Simulation summary

## CdCl2-type CoCl2 (R-3m), sheet, 3 layers
r2SCAN+rVV10 results
energy of cleavage: 0.24 J m-2

## ZrTaOsIr (Pmmm)
GGA-PBE results
D_calc: 15.55 g/cm3
formation energy ΔE_cp relative to the most competing phases: 47 meV per atom
cohesive energy (E_coh): 8.09 eV/atom
electronic density of states at the Fermi level N(E_F): 0.47 per eV per atom

## Ca2Pd2Ag (Immm)
PET-OMAD-S (machine-learned potential) results
cell volume per atom: 21.2 A^3/atom

## rhombohedral Zn₂SSe(112̄0) surface (#160), 7.8 Å thick film
PBE+D3(BJ) results
E_vac − E_CBM: 3.59 eV

## Cs3LaI4Br2 (P42/m)
r2SCAN+rVV10 results
D_calc: 4.34 g/cm3
formation energy ΔE_cp relative to the most competing phases: 18 meV per atom
cohesive energy (E_coh): 3.44 eV/atom

## trigonal Sn₄S₄Te₃Se (#156), sheet, 2-layer stack
PET-MAD-S 1.6+D3(BJ) (machine-learned potential) results
energy of cleavage: 0.33 J m-2

## monoclinic RbTl₂Cr₃Se₆ (#12)
r²SCAN results
D_calc: 6.49 g/cm3
formation energy ΔE_cp relative to the most competing phases: 13 meV per atom
cohesive energy (E_coh): 3.39 eV/atom

## rhombohedral AlScIn₂N₄ (#166)
DFT-LDA results
cell volume per atom: 10.9 A^3/atom

## orthorhombic K₃AuSn₄ (#59)
r2SCAN+rVV10 results
DOS effective mass of electrons m_de: 0.66 m₀
lightest principal electron mass: 0.16 m₀
heaviest principal electron mass: 1.14 m₀
energy separation to the next conduction band at the CBM: 0.00 eV
hole density-of-states effective mass: 1.87 m₀
minimum eigenvalue of the hole effective-mass tensor: 0.28 m₀

## tetragonal NaCrCl₃ (#140)
r2SCAN+U+rVV10 results
net magnetic moment μ: 0.00 μ_B/atom

## TaGa3 (I4/mmm)
DFT-LDA results
cell volume per atom: 15.0 A^3/atom
lab value: volume 16.05 Å³/atom (diffraction)

## CuBr-IV
a calculation of effective masses (r2SCAN on HSE06+D3's structure, without spin-orbit coupling) results
average effective mass of holes: 1.55 m₀
DOS effective mass of electrons m_de: 0.26 m₀
lightest principal electron mass: 0.25 m₀
heaviest principal electron mass: 0.29 m₀
energy separation to the next conduction band at the CBM: 2.80 eV
hole density-of-states effective mass: 2.64 m₀
lab value: CuBr (F-43m): hole mass 1.4 m_e, electron mass 0.28 m_e (from emission band temperature shift, exciton-electron collision emission)

## KPdP (P4/mmm)
r²SCAN results
D_calc: 2.98 g/cm3
cohesive energy (E_coh): 3.29 eV/atom
electronic density of states at the Fermi level N(E_F): 0.346 per eV per atom

## cubic BN (#216), (111) biaxial strain, ε_∥ = +2%, ε_⊥ = 0
non-SCC DFTB (tight binding) results
CBM effective mass: 0.54 m₀

## orthorhombic BeHF (#53)
r2SCAN+rVV10 results
theoretical isolated monolayer bandgap: 6.90 eV

## PdAuSnSb (P3m1)
PET-MAD-S 1.6 (machine-learned potential) results
Voigt–Reuss–Hill shear modulus: 16.11 GPa
VRH Young's modulus: 45.13 GPa
c11: 87.18 GPa
c12: 65.70 GPa
c13: 61.63 GPa
c33: 142.7 GPa

## TiSiC2 (R3m)
GGA-PBE results
lowest optical-branch frequency at the BZ center (negative for an imaginary mode): 169.7 1/cm
mean electronic dielectric constant ε_∞: 13.10
orientationally averaged refractive index in the long-wavelength limit: 3.619

## tetragonal PbTiO₃ (#99), pressurized to 8 GPa
GGA-PBEsol results
cell volume per atom: 11.7 A^3/atom
lab value: PbTiO3 (P4mm) at ambient pressure: volume 12.63 Å³/atom (diffraction)

## monoclinic Ca₂YNbO₆ (#14)
r²SCAN results
D_calc: 4.55 g/cm3
formation energy ΔE_cp relative to the most competing phases: 10 meV per atom
cohesive energy (E_coh): 6.56 eV/atom

## LaRhPtGeSi (P4/nmm)
r²SCAN results
D_calc: 9.66 g/cm3
cohesive energy (E_coh): 5.73 eV/atom
electronic density of states at the Fermi level N(E_F): 0.578 per eV per atom

## monoclinic NbMo₃ (#10)
GGA-PBEsol results
remark: without LO-TO splitting
ω_max(Γ): 264 1/cm

## B2 TiRu (#221)
r²SCAN results
cell volume per atom: 14.5 A^3/atom
lab value: volume 14.42 Å³/atom (diffraction)

## rhombohedral KO₃Br (#160), biaxially strained by +3.6% in the (0001) plane
vdW-DF-cx results
theoretical band gap: 3.18 eV

## cubic Zr₃Al (#221), pressurized to 8 GPa
r²SCAN results
cell volume per atom: 19.6 A^3/atom
lab value: Zr3Al (Pm-3m) at ambient pressure: volume 21.18 Å³/atom (diffraction)

## trigonal NbSiC₂ (#156)
DFT-LDA results
remark: doubtful: the average over energy may be far from the value at the Fermi level itself, and can even change the other way
density of states within about 0.2 eV of the Fermi energy: 0.593 states/eV per atom

## orthorhombic Ru₂CuAl (#25)
GGA-PBEsol results
cell volume per atom: 13.1 A^3/atom

## tetragonal LiHf₂VN₄ (#119)
GGA-PBEsol results
largest atom-resolved magnetic moment: 0.78 μ_B
net magnetization: 0.00 T
Fermi-level spin polarization magnitude: 0.0 %

## tetragonal Zr₂NbCN₂ (#107)
GGA-PBEsol results
c33: 591.8 GPa
c44: 134.9 GPa
direction-averaged Drude plasma frequency: 6.594 eV
in-plane Drude plasma frequency: 7.565 eV
unscreened plasma frequency along c: 4.001 eV
bulk resistivity × MFP, directional mean: 8.982 10⁻¹⁶ Ω m²

## tetragonal PbInBSe₄ (#82)
r2SCAN+rVV10 results
ΔH_f: -0.47 eV/atom

## triclinic PdPtBr₄ (#2)
r²SCAN results
net magnetic moment μ: 0.00 μ_B/atom

## tetragonal SrCaCu₄O₄ (#119)
r²SCAN results
CBM effective mass: 0.37 m₀

## Zr2HfCN2 (P-3m1)
SevenNet-0 (machine-learned potential) results
lowest optical-branch frequency at the BZ center (negative for an imaginary mode): 88.61 1/cm